Calculated properties

When C$_{18}$H$_{10}$Cd$_2$N$_4$O$_{12}$ (C2/m) is calculated with r2SCAN+rVV10, the dE_g/dP is -70.1 meV/GPa, the computed bandgap volume deformation potential α$_V$ is 2.05 eV, the computed volume deformation potential of the minimum direct band gap is 1.91 eV and the bulk modulus −V(∂P/∂V) is 29.2 GPa.

We ran r2SCAN meta-GGA on ScNbRh2Bi2 (Pmn21) and found that its dE_g/dP is 1.0 meV/GPa, its computed bandgap volume deformation potential α$_V$ is -0.13 eV, its computed volume deformation potential of the minimum direct band gap is -1.14 eV and its bulk modulus −V(∂P/∂V) is 129 GPa.

We ran r2SCAN meta-GGA on Bi$_2$O$_6$Te (P2$_1$/c) and found that its dE_g/dP is 0.9 meV/GPa, its computed bandgap volume deformation potential α$_V$ is -0.03 eV, its computed volume deformation potential of the minimum direct band gap is -0.32 eV and its bulk modulus −V(∂P/∂V) is 28.4 GPa.

Experimentally, B2O3 (Cmc21) has a bulk modulus of 169 GPa (powder, synchrotron X-ray diffraction in a diamond anvil cell). When β-B$_2$O$_3$ (Cmc2$_1$) is calculated with r2SCAN meta-GGA, the dE_g/dP is 62.2 meV/GPa, the computed bandgap volume deformation potential α$_V$ is -10.6 eV and the bulk modulus −V(∂P/∂V) is 171 GPa.